DFT results

When ordered Cs₂.₅Na₀.₅As (space group R3̄m, #166) is calculated with r2SCAN+rVV10, the theoretical energy gap is 0.78 eV.
We ran HSE06 hybrid DFT on CuGaO2 (space group Pna21) and found that its theoretical energy gap is 1.56 eV. As measured, it has an optical gap of 1.47 eV (at an unstated temperature, by diffuse reflectance, on a powder).
We ran GW (G0W0@PBE) on ordered In₀.₅Al₀.₅N (space group P3m1, #156) (-1.6% biaxial strain in the (0001) plane) and found that its theoretical energy gap is 1.81 eV. Measurements on In0.5Al0.5N (alloy, wurtzite, P63mc) find an optical gap of 2.56 eV (film, sputtered on sapphire, degenerate n-type 10^20-10^21 cm-3, Burstein-Moss shifted).
When TlCuWSe₄ (space group I4̄, #82) is calculated with r2SCAN+rVV10, the theoretical energy gap is 1.11 eV.
When monoclinic NaSbS₂ (space group C2/c, #15) is calculated with HSE06 hybrid DFT, the theoretical energy gap is 1.40 eV. Measurements on NaSbS2 (C2/c) find a band gap of 1.73 eV (monoclinic, powder, 300 K, UV-Vis diffuse reflectance).
When Li₃LaBi₂ (space group P3̄m1, #164) (+1% biaxial strain in the (0001) plane) is calculated with r2SCAN0, the theoretical energy gap is 1.06 eV.
When ScNi (space group Pm3̄m, #221) is calculated with r2SCAN meta-GGA, the theoretical energy gap is 0.00 eV.
We ran rSCAN on ZnTe (-1.5% biaxial strain in the (110) plane) and found that its theoretical energy gap is 1.83 eV. Experiment gives unstrained ZnTe (F-43m) a band gap of 2.26 eV (298 K).
When Tl₃MnBr₅ (space group C2/c, #15) is calculated with r2SCAN+U+rVV10, the theoretical energy gap is 2.42 eV.
We ran HSE06 hybrid DFT on KScTe₂ (space group R3̄m, #166) and found that its theoretical energy gap is 1.53 eV.
When Al₂Si₄O₁₁ (space group P1, #1) is calculated with DD-r2SCANH, the theoretical energy gap is 10.39 eV.
When Cs₃Mg₂Cl₇ (space group I4/mmm, #139) is calculated with HSE06 hybrid DFT, the theoretical energy gap is 6.06 eV.
We ran HSE06 hybrid DFT on Cs₂ZrSeCl₄ (space group Immm, #71) and found that its theoretical energy gap is 2.87 eV.
When ordered SnSe₀.₄Te₀.₆ (space group R3̄m, #166) (+2.4% uniaxial strain along [0001]) is calculated with LDA (VWN), the theoretical energy gap is 0.00 eV.
When LaRuGa (space group P4/nmm, #129) is calculated with PW91, the theoretical energy gap is 0.00 eV.
We ran HSE06@PBE on Cs2Se3 (space group Cmc21) and found that its theoretical energy gap is 1.60 eV.
When CaCu₂Sb₂ (space group P3̄m1, #164) is calculated with GGA-PBE, the theoretical energy gap is 0.00 eV.
When Sr2LaTaO6 (space group P21/c) is calculated with DD-r2SCANH with spin-orbit coupling, the theoretical energy gap is 6.32 eV.
When Ra₂MgF₆ (space group Fm3̄m, #225) is calculated with r2SCAN meta-GGA, the theoretical energy gap is 7.83 eV.
We ran optB88-vdW on B11 ZrAg (at 12 GPa) and found that its theoretical energy gap is 0.00 eV.
When YScO3 (space group Pnma) is calculated with HSE06 hybrid DFT, the theoretical energy gap is 6.33 eV. Measurements on YScO3 (phase not stated) find a band gap of 5.8 eV (film, co-sputtered on Ge).
We ran GGA-PBEsol on chalcopyrite LiGaTe₂ (at 1 GPa) and found that its theoretical energy gap is 1.63 eV. Experimentally, LiGaTe2 (chalcopyrite, I-42d) at ambient pressure has a band gap of 2.31 eV.
When LiSbO3 (space group R3c) is calculated with DD-r2SCANH with spin-orbit coupling, the theoretical energy gap is 4.96 eV.
We ran G0W0 with spin-orbit coupling on Li2SnGeO4 (space group C2) and found that its theoretical energy gap is 4.34 eV.